Manganese (Mn) has no positive electron affinity: its atomic anion is unbound.

The electron affinity of the iron (Fe) atom is 15 kJ/mol.

Cobalt (Co) has an electron affinity of 64 kJ/mol.

Nickel (Ni)'s electron affinity is 112 kJ/mol.